Simulation summary

According to r²SCAN, Rb2BaIrO4 [I-4m2, no. 119] (constrained to the K2BaIrO4 lattice) has a magnetic moment of 0.00 μB per atom. At the r²SCAN level, Ti2MnIr2AgAl2 [P-4m2, no. 115] shows a states at the Fermi level of 0.28 per eV per atom. At the r²SCAN level, CaLaNi6Pd2B2 [P6/mmm, no. 191] shows a colour CIELAB (L*) of 80, a colour CIELAB (a*) of -3, a colour CIELAB (b*) of 1 and a colour CIELAB (C*) of 3. According to r2SCAN+rVV10 and r2SCAN, Ag3In2GaSe6 [C2, no. 5] (remark: signs depend on the cell's orientation) has a piezoelectric stress coefficient (e14) of 0.01 C/m², a piezoelectric stress coefficient (e16) of -0.32 C/m², a piezoelectric stress coefficient (e21) of -0.13 C/m², a piezoelectric stress coefficient (e22) of 0.00 C/m², a piezoelectric stress coefficient (e23) of 0.13 C/m² and a piezoelectric stress coefficient (e25) of 0.02 C/m². According to rev-vdW-DF2, Pb4CGe3 [P-4m2, no. 115] (ε_biax = +3% in the (001) plane) has a density of states within about 0.2 eV of the Fermi level of 0.283 states/eV per atom, an energy relative to the unstrained cell of 8.549 meV/atom and a mean in-plane stress, positive in tension of 1.447 GPa. According to r2SCAN with HSE06 band edges, Ag on In's site in AgInS2 [Pna21] has a transition level above valence band (-1/-2) of 1.34 eV and a transition level below conduction band (-1/-2) of 0.26 eV. At the r²SCAN level, Au5Ga2Bi2 [P-1, no. 2] shows a mean Bader basin volume (Au) of 24.1 Å³, a mean Bader basin volume (Ga) of 14.2 Å³ and a mean Bader basin volume (Bi) of 30.2 Å³. According to r²SCAN, Er2Ru2O7 [Fd-3m] (at 600 K) has a lattice thermal conductivity of 2.2 W/(m K), an isotopically pure lattice thermal conductivity of 2.2 W/(m K), a lattice thermal conductivity in 100 nm grains of 1.8 W/(m K), a lattice thermal diffusivity of 0.67 mm²/s, an isochoric heat capacity of 3.31 MJ/(m³ K) and a heat capacity weighted anharmonic linewidth percent of frequency of 6.7. At the LDA level, SbAsTe3 [C2/m, no. 12] shows a density of states within about 0.4 eV of the Fermi level of 0.177 states/eV per atom. According to r²SCAN, Hf6TiSb2 [P-62m, no. 189] has a mean interband ε2 from 800 to 2500 nm of 43. At the r²SCAN level, Zr2TiCu [P4/mmm] shows an electrons per atom (filled shells, Zr 4d) of 3.3, a band centre from the Fermi level (filled shells, Zr 4d) of -1.63 eV, an electrons per atom (filled shells, Ti 3d) of 2.8, a band centre from the Fermi level (filled shells, Ti 3d) of -1.14 eV, an electrons per atom (filled shells, Cu 3d) of 9.7 and a band centre from the Fermi level (filled shells, Cu 3d) of -3.45 eV. According to r2SCAN+rVV10, BaAs2F8 [C2/m] has an elastic constant (C46) of -8.5 GPa. According to r²SCAN, C15 YFe2 [Fd-3m] has a rms displacement along one axis at 298 K (Y) of 0.083 Å and a rms displacement along one axis at 298 K (Fe) of 0.087 Å. According to r2SCANh, ordered Ga0.6Al0.4N [I-4m2, no. 119] (external pressure of 4 GPa) has a calculated band gap of 3.82 eV. Experimentally, Ga0.6Al0.4N (alloy, wurtzite, P63mc) has a band gap of 4.22 eV (film, 295 K, optical transmission). At the r²SCAN level, BP [R-3m, no. 166] shows a mean Bader basin volume (B) of 6.4 Å³ and a mean Bader basin volume (P) of 17.1 Å³. According to r2SCAN+rVV10, K3Bi3UTe8 [R-3m, no. 166] has an energy above hull of 32 meV/atom, a cohesive energy of 3.19 eV/atom, a density of 5.77 g/cm³ and a formation energy with spin-orbit coupling of -0.708 eV/atom. At the HSE12 level, TiAl [Fd-3m, no. 227] shows a calculated band gap of 0.00 eV. Experiment gives TiAl (phase not stated) a band gap of 0 eV (metallic, no gap). At the r²SCAN level, Mg substituting for Ba in cubic BaZrO3 [Pm-3m] (1 in 8) shows a substitution energy of 2.79 eV. According to HSE06, Ba2CaO2I2 [I4/mmm, no. 139] has a calculated least direct gap of 4.49 eV, a calculated band gap with spin-orbit coupling of 4.27 eV and a calculated least direct gap with spin-orbit coupling of 4.45 eV. At the PBEsol level, W3VCrN5 [R3m, no. 160] (remark: not the ground state) shows a magnetic moment of 0.29 μB per atom. According to r2SCAN+SOC, electrons in the conduction band of BaMoO4 [P21/m, no. 11] (remark: The electrons are so heavy that they may hop rather than move in bands, which the calculation assumes) has a Seebeck coefficient at 900 K (doping 1e+18 per cm³) of -886 μV/K, a Seebeck coefficient at 900 K (doping 1e+19 per cm³) of -687 μV/K, a Seebeck coefficient at 900 K (doping 1e+20 per cm³) of -489 μV/K and a Seebeck coefficient at 900 K (doping 1e+21 per cm³) of -290 μV/K. According to r²SCAN, Y5Zn4Ga [P4/mmm, no. 123] has a resistivity times mean free path along worst axis of 23.5 ×10⁻¹⁶ Ω m². At the r²SCAN level, MgGa2 [P63/mmc, no. 194] shows a reflectance (450 nm) of 72 %, a reflectance (550 nm) of 75 %, a reflectance (633 nm) of 72 % and a reflectance (650 nm) of 70 %. At the r2SCAN+rVV10 level, Pm-3n Nb3Te(111) on R-3m KLaS2(0001) (remark: this method failed a lab check: work of separation) shows a work of separation of 0.79 J/m². At the r2SCAN with HSE06 band edges level, Pb on Bi's site in Bi2Si3O9 [P63/m] (in the growth that favours it most) shows a formation energy with Fermi level at valence band top (charge +1) of 0.76 eV, a formation energy with Fermi level at valence band top (charge 0) of 1.29 eV and a formation energy with Fermi level at valence band top (charge -1) of 2.67 eV. According to r²SCAN, Y6CN2S2 [C2/m, no. 12] has a shear modulus of 71.0 GPa, a Young's modulus of 174 GPa, a Poisson ratio of 0.22, a density of 5.05 g/cm³, a hydrostatic bulk modulus of 105 GPa and a universal anisotropy index of 0.08. According to MACE-MPA-0 (machine-learned potential), Ba4SbCl5 [Immm, no. 71] has a lowest optical phonon at the zone centre (negative if imaginary) of 40.32 cm⁻¹. At the r2SCAN and r2SCAN+rVV10 level, Tm(OH)2Cl [P21/m, no. 11] shows a static dielectric constant of 9.3. At the r²SCAN level, Mn3Rh [Cmcm] shows a formation energy of -0.31 eV per atom. According to r2SCAN+SOC, H2SO4 [P21/c, no. 14] has a r2SCAN gap with the coupling of 7.08 eV. According to r2SCAN+rVV10, monolayer WSe2 on Au(111) has a unrelaxed work of separation of 0.616 J/m², a spacing of 2.948 Å, a work function of the contact of 5.267 eV and a change of vacuum level on adding the sheet of -0.847 eV. At the r2SCAN+rVV10 level, Cs2SrBr3Cl [Immm, no. 71] shows an electron mass (along b) of 0.39 m_e, an electron mass (along a) of 0.39 m_e and an electron mass (along c) of 0.43 m_e.